Within HSE06, Li2AuAlAs2 [I-42d] is found to have a calculated least direct gap of 0.88 eV and a density of 6.00 g/cm³.

Rb4P2O7 [P63/mmc] was studied in HSE06, where its calculated least direct gap equals 5.35 eV and its calculated band gap with spin-orbit coupling equals 5.35 eV.

Within HSE06, Ga6GeTe10 [C2] is found to have a calculated least direct gap of 1.53 eV, a calculated band gap with spin-orbit coupling of 1.24 eV and a calculated least direct gap with spin-orbit coupling of 1.36 eV.

Within HSE06, Zn2MnN3 [Cmc21] is found to have a calculated least direct gap of 1.57 eV.

Within HSE06, Na2Al2Se3 [C2/m] is found to have a calculated least direct gap of 2.78 eV and a calculated band gap with spin-orbit coupling of 2.60 eV.

Within r2SCAN, Na2SmBiS4 [P2/m] (remark: 4f levels left out) is found to have a calculated least direct gap of 2.54 eV.

Na3Ho3HfS8 [R-3m] was studied in r2SCAN (remark: 4f levels left out), where its calculated least direct gap equals 2.32 eV, its calculated band gap with spin-orbit coupling equals 2.25 eV and its calculated least direct gap with spin-orbit coupling equals 2.25 eV.

BaGeO3 [P-1] was studied in HSE06, where its calculated least direct gap equals 5.24 eV and its calculated band gap with spin-orbit coupling equals 5.23 eV.

Within HSE06, Li2InGaSi2Te2Se6 [P1] is found to have a calculated least direct gap of 3.07 eV and a calculated band gap with spin-orbit coupling of 2.97 eV.

Ca3Ti5O12 [C2/c] was studied in r²SCAN+U, where its calculated least direct gap equals 1.49 eV.

Within HSE06, RbBaVF6 [P3m1] is found to have a calculated least direct gap of 3.70 eV.

NaNb3O8 [Pmmn] was studied in r2SCAN, where its calculated least direct gap equals 3.28 eV.

Within GW (G0W0@r²SCAN), rock-salt MnSe is found to have a calculated least direct gap of 2.88 eV, a calculated band gap with spin-orbit coupling of 2.33 eV, a quasiparticle weight at valence top of 0.76 and a quasiparticle weight at conduction bottom of 0.77. In experiments on it, the band gap is 2.5 eV (NaCl type). In experiments on MnSe (F-43m), the band gap is 3.4 eV (film).

Within HSE06, Ca2RhHfO6 [P2_1/c] is found to have a calculated least direct gap of 1.54 eV.

Within HSE06, KCdVCl6 [Cc] is found to have a calculated least direct gap of 3.05 eV.

NaTlCe2Te4 [P2/m] was studied in HSE06, where its calculated least direct gap equals 1.76 eV.

Within r²SCANh, Tl2TiO3 [Cmcm] is found to have a calculated least direct gap of 3.29 eV, a calculated band gap with spin-orbit coupling of 2.66 eV, a density of 8.25 g/cm³ and an energy above competing phases of 85 meV/atom.

MgIn2Po4 [I-42m] was studied in HSE06, where its calculated least direct gap equals 0.50 eV and its calculated band gap with spin-orbit coupling equals 0.00 eV.

Within HSE06, Sr2ScInSe5 [Cmc2_1] is found to have a calculated least direct gap of 2.31 eV and a calculated band gap with spin-orbit coupling of 2.21 eV.

Within HSE06, NaAgAlF6 [P42nm] is found to have a calculated least direct gap of 2.50 eV.

TlFe2S2 [Cmcm] was studied in HSE06, where its calculated least direct gap equals 1.30 eV and its calculated band gap with spin-orbit coupling equals 1.23 eV.

NdPS [Pnma] was studied in HSE06 (remark: 4f levels left out), where its calculated least direct gap equals 1.21 eV.

cubic double perovskite Ba2ScTaO6 was studied in HSE06, where its calculated least direct gap equals 4.68 eV. Experiment gives it a band gap of 4.66 eV (powder, diffuse reflectance).

Within HSE06, Ca3GeN3 [R-3] is found to have a calculated least direct gap of 1.66 eV.